{"compound": "rhombohedral tetraaluminium tricarbide", "system": "+0.75% [0001] uniaxial strain", "method": "GGA-PBEsol", "remark": "without LO-TO splitting", "maximum zone-center phonon frequency (no LO-TO splitting) [1/cm]": 844, "experimental value": "Al4C3 (R-3m): highest zone-centre phonon = 864 cm⁻¹ (the highest of six Raman-active modes, at room temperature, by Raman spectroscopy, on a powder)"}
{"compound": "Zn₂(Se₂)₂·11H₂O", "space_group": "P2₁", "method": "r2SCAN+rVV10", "cell volume per atom [Å³ per atom]": 11.7}
{"compound": "MoLa₆O₁₂", "space_group": "R3̄", "method": "r²SCAN", "net magnetic moment μ [μB per atom]": 0.00}
{"compound": "ruthenium monoaluminide", "space_group": "P3m1", "method": "GGA-PBEsol", "phonon-induced electrical resistivity parallel to the basal plane at 300 K [micro-ohm cm]": 27.83, "phonon contribution to the c-axis resistivity at 300 K [micro-ohm cm]": 50.67, "total EPC strength λ": 0.453, "mean free path of electrons at 300 K [nm]": 4.705, "experimental value": "RuAl (Pm-3m): resistivity = 14.3 μΩ cm (polycrystal, 300 K, van der Pauw)"}
{"compound": "Hf₂CO", "space_group": "R3̄m", "method": "GGA-PBEsol", "ρ(300 K) [micro-ohm cm]": 17.2}
{"compound": "Ir₂FeMn", "space_group": "P4/mmm", "method": "r²SCAN", "E_f [eV per atom]": -0.28}
{"compound": "GaVC2", "space_group": "P63mc", "system": "(11-20) surface, 6.6 Å film", "method": "PET-OMAD-S (machine-learned potential)", "surface energy per unit area [J m-2]": 1.95}
{"compound": "NiRuTiSi₂", "space_group": "I4̄m2", "method": "GGA-PBEsol", "mean density of states in a window of roughly ±0.2 eV centred on EF [states/eV per atom]": 0.581, "shear modulus (VRH average) [GPa]": 75.36, "Young's modulus (Voigt–Reuss–Hill average) [GPa]": 199.8, "single-crystal elastic constant C11 [GPa]": 263.2, "single-crystal elastic constant C12 [GPa]": 153.9, "single-crystal elastic constant C13 [GPa]": 138.0}
{"compound": "Cd₂AsBr", "space_group": "P3m1", "system": "biaxial ε∥ = -0.5%, (0001) plane", "method": "rSCAN", "calculated band gap [eV]": 0.00}
{"compound": "InAlN2", "space_group": "P3m1", "system": "+1.6% biaxial strain in the (0001) plane, other dimensions held", "method": "GW (G0W0@PBE)", "calculated band gap [eV]": 1.80, "experimental value": "Al0.5In0.5N (alloy, wurtzite, P63mc): optical gap = 2.56 eV (film, sputtered on sapphire, degenerate n-type 10^20-10^21 cm-3, Burstein-Moss shifted)"}
{"compound": "Cs2AgCeCl6", "space_group": "Fm-3m", "method": "r2SCAN+rVV10", "remark": "the magnetic order is undecided", "maximum atomic magnetic moment μ_max [μ_B]": 0.99, "volume magnetization μ0M [T]": 0.04, "E(lowest non-FM order) − E(FM) [meV per magnetic atom]": 0.0}
{"compound": "ordered Na₀.₂₅Li₁.₇₅Se", "space_group": "P4̄3m", "method": "WC", "directionally averaged hole effective mass (harmonic mean) [m_e]": 0.615}
{"compound": "Fe2In2Cr7S16", "space_group": "R3m", "method": "r²SCAN", "mass density [g cm⁻³]": 3.90, "energy above the lowest-energy combination of other phases [meV per atom]": 6, "E_coh [eV per atom]": 4.09}
{"compound": "Al₂RuCo", "space_group": "P4/mmm", "system": "superlattice, 2/2 stacking", "method": "GGA-PBE", "calculated band gap [eV]": 0.00}
{"compound": "antiperovskite InLa₃N", "space_group": "Pm3̄m", "method": "TPSS", "cell volume per atom [Å³ per atom]": 26.8, "experimental value": "volume = 26.96 Å³/atom (diffraction)"}
{"compound": "ZnNi₂Mn", "space_group": "Fm3̄m", "method": "r²SCAN", "maximum atomic magnetic moment μ_max [μ_B]": 3.63, "volume magnetization μ0M [T]": 1.22, "magnitude of the spin polarization at the Fermi level [%]": 26, "E(lowest non-FM order) − E(FM) [meV per magnetic atom]": 36}